Computed values

At the DFT-PBEsol level, orthorhombic FeGdGe2 (Cmcm, orthorhombic) shows an average volume per atom of 17.6 Å³/atom.
According to SevenNet-l3i5 (machine-learned potential), Sr2Au2CoO2Se2 (I4/mmm) has an average volume per atom of 18.1 Å³/atom.
According to DFT-r2SCAN, BaCa2Cu2Ge2 (R-3m) has an average volume per atom of 24.6 Å³/atom.
According to DFT-r2SCAN, monoclinic Ba2O6RhRu (C2/m, monoclinic) has an average volume per atom of 13.8 Å³/atom.
According to DFT-r2SCAN, orthorhombic FeGa2La (Cmcm, orthorhombic) has an average volume per atom of 20.4 Å³/atom.
According to DFT-r2SCAN, rhombohedral KSc2Te4 (R-3m, rhombohedral) has an average volume per atom of 35.9 Å³/atom.
When Na5O6Re (C2/m) is measured, the volume is 10.83 Å³/atom (diffraction). At the DFT-r2SCAN level, monoclinic Na5O6Re (C2/m, monoclinic) shows an average volume per atom of 11.8 Å³/atom.
In experiments on Mn2Si2U (I4/mmm), the volume is 15.75 Å³/atom (diffraction). According to DFT-r2SCAN, tetragonal Mn2Si2U (I4/mmm, tetragonal) has an average volume per atom of 16.6 Å³/atom.
According to SCAN+rVV10, rhombohedral LiMgP (R-3m, rhombohedral) has an average volume per atom of 17.9 Å³/atom.
At the DFT-r2SCAN level, tetragonal Co2Ta2Zn (P4/mbm, tetragonal) shows an average volume per atom of 14.2 Å³/atom.
At the r²SCAN+rVV10 level, orthorhombic AlCl2O6ScSr4 (Pmma, orthorhombic) shows an average volume per atom of 15.6 Å³/atom.
According to BEEF-vdW, orthorhombic Ge2MoTi (Imm2, orthorhombic) has an average volume per atom of 15.7 Å³/atom.
At the DFT-r2SCAN level, La6Ir3Pd (P21/m) shows an average volume per atom of 29.5 Å³/atom.
According to DFT-r2SCAN, rhombohedral Ge2Mg (R-3m, rhombohedral) has an average volume per atom of 20.7 Å³/atom.
At the DFT-r2SCAN level, Nb2Mn3Pd (P63/mmc) shows an average volume per atom of 13.6 Å³/atom.
According to DFT-r2SCAN, BaAg2TiF8 (P2/m) (at 4 GPa) has an average volume per atom of 14.3 Å³/atom.
According to DFT-r2SCAN, orthorhombic Ga3GeZr4 (Pmm2, orthorhombic) has an average volume per atom of 19.1 Å³/atom.
According to r²SCAN+rVV10, monoclinic Cs2Rh3RuSb4 (Cm, monoclinic) has an average volume per atom of 27.6 Å³/atom.
According to DFT-HSE06, Ho2CuS (Cmcm) has an average volume per atom of 21.1 Å³/atom.
According to r²SCAN+rVV10, NaSrPS4 (P21/m) has an average volume per atom of 24.1 Å³/atom.
According to DFT-PBEsol, LaPd2SbAs (P4/nmm) has an average volume per atom of 20.7 Å³/atom.
According to r²SCAN+rVV10, Ba2Sr3As4 (P21/c) has an average volume per atom of 31.2 Å³/atom.
According to r²SCAN+rVV10, monoclinic ordered Sn0.5Ge0.5O (Pc, monoclinic) (+0.5% biaxial strain parallel to (010)) has an average volume per atom of 17.3 Å³/atom.
According to PET-OMAD-S+D3(BJ) (machine-learned potential), monoclinic ordered Si0.5Ge0.5SSe (P2_1, monoclinic) has an average volume per atom of 22.9 Å³/atom.
At the DFT-HSE06 level, triclinic C4Cr3Li2O18Sc3 (P-1, triclinic) shows an average volume per atom of 10.4 Å³/atom.
At the MS-B86bl level, BaCuInSi2 (I-4m2) shows an average volume per atom of 21.7 Å³/atom.
At the rVV10 level, C20H12F2N4O4 (C2/c) (+0.5% biaxial strain in the (100) plane) shows an average volume per atom of 10.0 Å³/atom.
At the DFT-r2SCAN level, rhombohedral As2Na6Pt (R-3m, rhombohedral) shows an average volume per atom of 22.6 Å³/atom.
According to PET-OMAD-S (machine-learned potential), monoclinic Cu2O4SnZn (P2/m, monoclinic) (at 16 GPa) has an average volume per atom of 11.2 Å³/atom.
According to r²SCAN+rVV10, rhombohedral AsCs3Te3 (R3m, rhombohedral) has an average volume per atom of 43.7 Å³/atom.
In experiments on CdS (P63mc), the volume is 25.12 Å³/atom (diffraction). At the vdW-DF-C09 level, wurtzite CdS (P6_3mc, hexagonal) shows an average volume per atom of 25.2 Å³/atom.
According to PET-OMat-S (machine-learned potential), tetragonal ordered Cd0.2Hg0.4Zn0.4Se (I-4m2, tetragonal) has an average volume per atom of 27.6 Å³/atom.